DFT results

Q: What does DFT (r2SCAN) give for Na2MnKrI4 in I-42m?
A: The mass density is 3.29 g/cm³, the energy relative to competing phases is 76 meV per atom and the E_coh is 2.28 eV/atom.

Task: estimate the hybrid DFT (HSE06) result for Y₂Sc₂InN₅ in No. 160.
Answer: calculated widest band gap in the vicinity of the Fermi level 1.555 eV and calculated energy gap between occupied and unoccupied states 1.555 eV

Task: estimate the DFT (r2SCAN) result for TiTaSi₂ in No. 123.
Answer: mass density 7.954 g/cm³, ⟨d_NN⟩ 2.724 Å, lattice parameter a 2.808 Å, lattice parameter c 7.546 Å and avg. NN distance at the Si site (12 neighbors) 2.762 Å

Task: estimate the DFT-PBE result for GaAlO₃ in No. 148 (under biaxial strain of -2.4% in the (10-10) plane).
Answer: calculated band gap 3.98 eV
Experimentally, GaAlO3 (alloy, R-3c) has a band gap of 6.45 eV (film, XPS energy-loss onset).

Task: estimate the hybrid DFT (HSE06) result for FrCsTe in No. 189.
Answer: calculated smallest valence-to-conduction band separation at the same k-point 2.13 eV

Q: What does r2SCAN+rVV10 give for TaBO4 in I41/amd?
A: The total magnetic moment per atom is 0.00 μB per atom.

Q: What does phonons alone in PBEsol, at 300 K give for half-Heusler MgNiBi in F-43m?
A: The electron mean free path λ (300 K) is 11.8 nm.

Task: estimate the r2SCAN+rVV10 result for Rb2PdBr4 in P4/mmm.
Answer: frequency of the lowest Γ-point optical mode 60 cm^-1 and max. Gamma-point phonon frequency (incl. LO/TO splitting) 250 cm^-1

Task: estimate the DFT-PBE result for LaN₂ in No. 225.
Answer: DOS near E_F (about ±0.2 eV) 1.441 states/eV per atom and average v_F 3.000 10⁵ m/s

Task: estimate the DFT (r2SCAN) result for Co₄Pt₃Sn in No. 115.
Answer: mass density 14.09 g/cm³, energy relative to competing phases 103 meV per atom, E_coh 5.04 eV/atom and density of states at the Fermi level 0.47 per eV per atom

Q: What does r2SCAN+D4 give for (C2H6SBr)2(TeBr6) in P21/c?
A: The total magnetic moment per atom is 0.00 μB per atom.

Task: estimate the r2SCAN+rVV10 result for sodium acid sulfate in No. 9.
Answer: mass density 2.41 g/cm³, energy relative to competing phases 9 meV per atom and E_coh 4.21 eV/atom
In experiments on NaHSO4 (P-1), the density is 2.43 g/cm³ (298 K) and the cohesive energy is 651.4 kcal/mol (standard atomization enthalpy).

Q: What does DFT (r2SCAN) give for SrRhSi₃ in No. 107?
A: The mass density is 5.04 g/cm³, the energy relative to competing phases is -1 meV per atom, the E_coh is 4.87 eV/atom and the density of states at the Fermi level is 0.34 per eV per atom.

Q: What does DFT (r2SCAN) give for CoNiSi₂ in No. 25?
A: The DOS near E_F (about ±0.2 eV) is 0.241 states/eV per atom, the average v_F is 5.239 10⁵ m/s, the spin polarization near the Fermi level is -27.50 % and the maximum local spin moment is 0.578 Bohr magnetons.

Q: What does hybrid DFT (HSE06) give for GeAs₂Te₄ in No. 166?
A: The calculated smallest valence-to-conduction band separation at the same k-point is 0.73 eV.

Q: What does DFT-PBEsol give for hcp elemental cadmium?
A: The minimum optical phonon frequency ω_min at the Γ point (imaginary modes negative) is 41.59 cm^-1.

Task: estimate the PBEsol with the coupling to phonons result for Li₂RhSn in No. 216.
Answer: linear specific heat coefficient 5.94 mJ/(mol K²)

Q: What does r2SCAN+D4 give for Li₂TeI₄ in No. 63?
A: The E_form is -0.72 eV/atom.

Task: estimate the RPBE result for AlB2-type ScB2 in P6/mmm (at 6 GPa).
Answer: DOS near E_F (about ±0.2 eV) 0.296 states/eV per atom and average v_F 6.124 10⁵ m/s

Task: estimate the DFT (r2SCAN) result for Li₃V₃O₈ in No. 5.
Answer: E_form -2.52 eV/atom

Q: What does r2SCAN+rVV10 give for Th₄Sb₃ in No. 220?
A: The E_form is -0.89 eV/atom.

Q: What does DFT (r2SCAN) give for CaLa3Co3C3 in Amm2?
A: The total magnetic moment per atom is 0.00 μB per atom.

Task: estimate the DFT-PBE result for Al in Fm-3m.
Answer: DOS near E_F (about ±0.2 eV) 0.388 states/eV per atom, average v_F 14.98 10⁵ m/s, direction-averaged ω_p 12.40 eV and ⟨ρλ⟩ (orientational average) 5.058 10⁻¹⁶ Ω m²
Experimentally, it has a plasma energy of 12.5 eV (298 K, intraband Drude strength, optical) and a product of resistivity and mean free path of 7.6 10⁻¹⁶ Ω m² (single crystal, by Fuchs' model, residual resistivity against thickness).

Task: estimate the DFT-PBE result for Li₂EuSiS₄ in No. 121.
Answer: calculated band gap 0.46 eV

Q: What does DFT-PBEsol give for Ti₂FeCu₂ in No. 139?
A: The average volume per atom is 12.8 Å³ per atom.

Q: What does DFT (r2SCAN) give for rutile iridium(IV) oxide?
A: The average volume per atom is 10.6 Å³ per atom.
Experiment gives it a volume of 10.68 Å³/atom (diffraction).

Q: What does DFT (LDA) give for B2 TiTc?
A: The calculated band gap is 0.00 eV.

Task: estimate the revPBE result for SnCdSe2 in R-3m (remark: doubtful: the k-points may have missed a band edge, or a crossing of bands).
Answer: calculated minimum direct band gap 0.498 eV

Q: What does r2SCAN+U give for NiIn₂GaO₆ in No. 38?
A: The average volume per atom is 11.4 Å³ per atom.

Task: estimate the DFT (r2SCAN) result for Pb₂MgTeO₆ in No. 146.
Answer: mass density 8.62 g/cm³, energy relative to competing phases 0 meV per atom and E_coh 4.28 eV/atom

Q: What does a learned potential, at 300 K with vibrations, on a structure that the potential relaxed and DFT didn't give for PrPd₂Hg₄Tl₃ in No. 119?
A: The vibrationally corrected equilibrium volume at 300 K (machine learning interatomic potential) is 23.41 Å³ per atom.

Task: estimate the GW (G₀W₀@r2SCAN) result for Ra₂BaI₆ in No. 139 (start: r²SCAN).
Answer: calculated band gap 5.75 eV